Simulation summary

Task: estimate the rigid-ion Morse (force field) result for MgZnO2 (P3m1) (-3% uniaxial strain along [11-20]).
Answer: mean atomic volume 12 Å³/atom

Task: estimate the r²SCAN result for double perovskite RuHoBa2O6.
Answer: per-axis rms displacement of Ba atoms from equilibrium at 298 K 0.083 Å, per-axis rms displacement of Ho atoms from equilibrium at 298 K 0.057 Å, per-axis rms displacement of Ru atoms from equilibrium at 298 K 0.050 Å and per-axis rms displacement of O atoms from equilibrium at 298 K 0.091 Å

Q: What does r²SCAN+rVV10 give for amorphous B60N40 at 2.316 g/cm³ (remark: a learned potential made the glass)?
A: The harmonic heat capacity at 500 K is 1.40 kJ/(kg K) and the harmonic heat capacity at 600 K is 1.55 kJ/(kg K).

Q: What does MACE-MPA-0 (machine-learned potential) give for β-MoB (under biaxial strain of -1.6% in the (001) plane)?
A: The mean atomic volume is 10 Å³/atom.
In experiments on unstrained MoB (I41/amd), the volume is 10.23 Å³/atom (diffraction).

Task: estimate the r²SCAN result for Ba3Al2Sn2 (Immm).
Answer: enthalpy of formation -0.6 eV/atom

Q: What does r²SCAN+U+rVV10 give for ordered Cs0.5K0.5MnCl3 (C2/c)?
A: The effective mass mn* for electrons 13° away from the c axis is 0.57 m_0, the effective mass of electrons at an angle of 13° to the normal of the (100) plane is 0.62 m_0 and the conduction-band effective mass along b is 0.67 m_0.

Q: What does r²SCAN with HSE06 band edges give for antisite germanium on the tin sublattice (Ge_Sn) in ordered Sn0.25Ge0.75O2 (Immm) (at the allowed chemical potentials that minimize its formation energy) (remark: further charges may be stable; Its formation energy is below zero at every Fermi level, so either the crystal takes up this defect in bulk, or a competing phase that would limit it isn't listed)?
A: The defect formation energy of the 0 charge state for EF at the valence band edge is -0.48 eV.

Q: What does r²SCAN give for SnCo2Sc5 (I4/mcm)?
A: The total magnetic moment per atom is 0.0 μB per atom.

Task: estimate the r²SCAN result for the (0001) surface of Co7Dy2B3 (P6/mmm) (outermost layer 3 Co, subsurface Dy).
Answer: work function Φ 4.6 eV

Task: estimate the MACE-MPA-0 (machine-learned potential) result for CuIn2BiSe2 (I-4m2) (remark: without LO-TO splitting).
Answer: ω_max(Γ) 181 cm^-1

Task: estimate the HSE06 result for interstitial O in K2Na4Be2O5 (P42/mnm) (remark: further charges may be stable).
Answer: (0/-2) defect level above the top of the valence band 2.65 eV and (0/-2) defect level below the bottom of the conduction band 1.49 eV

Q: What does r²SCAN+rVV10 give for ordered Sb2Se2.25S0.75 (P-1)?
A: The elastic modulus c44 is 15.1 GPa, the elastic modulus c55 is 5.9 GPa, the elastic modulus c66 is 25.4 GPa, the elastic modulus c14 is -0.1 GPa, the elastic modulus c15 is -0.4 GPa and the elastic modulus c16 is -0.2 GPa.

Task: estimate the PET-OMat-S (machine-learned potential) result for NiScF6 (R-3).
Answer: mean atomic volume 14 Å³/atom

Task: estimate the r²SCAN+U result for V3CrMg2O8 (R-3) (at a temperature of 300 K).
Answer: median mean free path of heat-carrying phonons 150 nm, thermal-conductivity-weighted median phonon group velocity 4.1 km s⁻¹ and median phonon lifetime (heat-carrying modes) 26 ps

Q: What does r²SCAN give for Zr4N5 (C2/m)?
A: The minimum over directions of the phonon-limited resistivity ρ at 300 K (r2SCAN, with SOC correction if any) is 49.38 μΩ-cm.

Task: estimate the PET-OMat-S (machine-learned potential) result for a neutral Ag-on-Al antisite in MgAg6Al (P4/mmm) (32-atom cell, from the pure elements).
Answer: formation energy E_f 0.2 eV

Q: What does r²SCAN+rVV10 with HSE06 band edges give for tetragonal Ca2ZnN2 (001) deposited on tetragonal BaHfN2 (001)?
A: The VBM of Ca2ZnN2 relative to BaHfN2 is -0.12 eV and the CBM of Ca2ZnN2 relative to BaHfN2 is -0.66 eV.

Task: estimate the r²SCAN+U result for GaMn2MgO6 (P1) (at a temperature of 600 K).
Answer: phonon frequency below which 50% of the heat is carried for a grain size of 100 nm 106 cm^-1 and phonon frequency below which 90% of the heat is carried for a grain size of 100 nm 279 cm^-1

Task: estimate the r²SCAN+U result for CrZnLa2O6 (P-1).
Answer: total magnetic moment per atom 0.0 μB per atom

Task: estimate the r²SCAN+rVV10 result for a 2D slab of 1T-CrTe2 (3-layer).
Answer: total magnetic moment per atom 0.8 μB per atom

Task: estimate the r²SCAN+rVV10 result for GaGeS (R-3m).
Answer: E_exfol 16.1 meV Å⁻², energy cost per atom of exfoliating a layer 33 meV atom⁻¹, ionisation energy of the monolayer 4.94 eV, electron affinity EEA of the free-standing monolayer 4.37 eV and monolayer thickness t (top to bottom atomic plane) 7.70 Å

Task: estimate the r²SCAN result for ZrSrSi2O7 (C2) (at a temperature of 600 K).
Answer: frequency at which the normalised accumulated lattice thermal conductivity reaches 50% 108 cm^-1 and frequency at which the normalised accumulated lattice thermal conductivity reaches 90% 468 cm^-1

Q: What does HSEsol give for Al16PdPb7Se16S16 (P2)?
A: The volumetric mass density is 4.69 g cm⁻³.

Q: What does r²SCAN + spin-orbit coupling give for holes in Na3AgO2 (Ibam)?
A: The Seebeck coefficient S at T = 300 K and doping concentration 1e+18 cm⁻³ is 520 uV/K, the Seebeck coefficient S at T = 300 K and doping concentration 1e+19 cm⁻³ is 324 uV/K, the Seebeck coefficient S at T = 300 K and doping concentration 1e+20 cm⁻³ is 151 uV/K and the Seebeck coefficient S at T = 300 K and doping concentration 1e+21 cm⁻³ is 58 uV/K.